Calculated properties

rhombohedral Au$_{15}$Pd$_{2}$Sr$_{2}$ (#166) by r²SCAN => interband ε2 (0.5 eV) 52, interband ε2 (0.75 eV) 28, interband ε2 (1 eV) 20, interband ε2 (1.25 eV) 18, interband ε2 (1.5 eV) 19, interband ε2 (2 eV) 14
Ni3Ti-type Pt$_{3}$Hf by r²SCAN => rms displacement at 298 K (Hf, c) 0.061 Å, rms displacement at 298 K (Hf, perpendicular to c) 0.059 Å, rms displacement at 298 K (Pt, c) 0.060 Å, rms displacement at 298 K (Pt, perpendicular to c) 0.059 Å
Ca2YTaN4 (P2/m) by r²SCAN => field gradient Vzz (Y) 5.96 ×10²¹ V/m², field gradient's asymmetry (Y) 0.78, field gradient Vzz (Ta) -29.4 ×10²¹ V/m², field gradient's asymmetry (Ta) 0.22, quadrupole coupling size (Ta) 2256 MHz, highest NQR line (Ta) 481 MHz
orthorhombic Al$_{3}$Co$_{3}$NbTa$_{2}$Li$_{3}$ (#44) by r²SCAN => shear modulus (Hill average) 109.2 GPa, Young's modulus (Hill average) 267.4 GPa, energy of mixing from LiTaCoAl and LiNbCoAl in the F-43m structure -0.278 meV/atom, Poisson's ratio (Hill average) 0.224, longitudinal speed of sound in a polycrystal 6.244 km/s, transverse speed of sound in a polycrystal 3.723 km/s
monoclinic Ge$_{5}$Si$_{11}$(001) slab (#8), outermost layer half a plane of Ge, subsurface Si, from the bulk band edges by r²SCAN => surface electron affinity 4.1 eV
rhombohedral AlBNAs (#160), under biaxial strain of -2% in the (11$\bar{2}$0) plane by PBEsol on HSE06 bands with spin–orbit coupling => electron mobility at 300 K (mean over directions) 449.6 cm²/(V s), electron mobility at 300 K (in the strained plane, on average) 442.9 cm²/(V s), electron mobility at 300 K (normal to the strained plane) 463.0 cm²/(V s)
Ti3TaN (Pm-3m) by r2SCAN+D3(BJ) => density of states within about 0.4 eV of the Fermi level 0.579 states/eV per atom
kesterite ZnCu$_{2}$GeS$_{4}$, N-for-S substitution, in the growth environment that most promotes this defect by r2SCAN with HSE06 band edges => formation energy with Fermi level at valence band top (charge 0) 2.96 eV, formation energy with Fermi level at valence band top (charge -1) 3.05 eV
tetragonal CuPd$_{3}$Ni$_{2}$ (#123) by r²SCAN => states at the Fermi level 1.15 per eV per atom
La8CoRh2Ir (P2/m), 193Ir Mössbauer spectrum by r²SCAN => isomer shift against Ir metal (Ir) 3.66 mm/s
trigonal Mn$_{6}$O (#162) by r²SCAN => theoretical band gap 0.0 eV
orthorhombic Se (#67) by LDA (remark: without LO-TO splitting) => highest zone-center phonon 376 cm-1 [measured: Se (chain-structured selenium, P3121): highest zone-centre phonon 236 cm⁻¹ (powder, Raman spectroscopy)]
tetragonal Co$_{2}$PtSc (#123), magnetic configuration: parallel by TM => volume 14 Å³/atom
Cu2BeGeSe4 (I-4) by HSE06 => theoretical band gap 1.4 eV
cubic Ca$_{4}$LiB$_{3}$N$_{6}$ (#229), CB electrons by HSE06 with spin–orbit coupling => highest power factor over relaxation time (300 K) 2.6 ×10¹⁰ W/(m K² s), highest power factor over relaxation time (600 K) 7.1 ×10¹⁰ W/(m K² s), highest power factor over relaxation time (900 K) 13 ×10¹⁰ W/(m K² s)
tetragonal Ni$_{5}$Co$_{4}$Fe$_{3}$ (#123) by PBEsol => formation energy 0.0 eV/atom
orthorhombic SrO$_{3}$ (#41), interstitial H by HSE06 => transition level above valence band (0/-1) 0.90 eV, transition level below conduction band (0/-1) 3.59 eV
trigonal V$_{2}$CSe$_{2}$ (#164) by r2SCAN+rVV10 => formation energy -0.8 eV/atom
tetragonal GaRu (#123), In-for-Ga substitution, -1.5% equibiaxial strain parallel to (001), In doping level 6.25% by PBEsol => lattice constant a 2.946 Å, lattice constant c 3.068 Å, mean distance from the doped site to its 8 nearest neighbours 2.655 Å, change in volume per atom 1.008 %
orthorhombic SnCa$_{2}$Te$_{4}$ (#62) by r2SCAN+rVV10 => energy above hull 62 meV/atom, cohesive energy 3.68 eV/atom, density 4.52 g/cm³, formation energy with spin-orbit coupling -1.117 eV/atom
rhombohedral YbOCl (#166), -1% strain applied along the [11$\bar{2}$0] axis by MS1 => electron effective mass 1.24 m_e
tetragonal Zn$_{2}$MgSr$_{2}$ (#127) by r²SCAN => field gradient Vzz (Sr) 2.75 ×10²¹ V/m², field gradient's asymmetry (Sr) 0.28, quadrupole coupling size (Sr) 20.3 MHz, highest NQR line (Sr) 3.36 MHz, field gradient Vzz (Mg) 0.82 ×10²¹ V/m², field gradient's asymmetry (Mg) 0.00
Ti3VC4 (R-3m) by r²SCAN => theoretical band gap 0.0 eV
orthorhombic CdAsP (#24), CB electrons by HSE06 with spin–orbit coupling => highest power factor over relaxation time (300 K) 5.3 ×10¹⁰ W/(m K² s), highest power factor over relaxation time (600 K) 17 ×10¹⁰ W/(m K² s), highest power factor over relaxation time (900 K) 33 ×10¹⁰ W/(m K² s)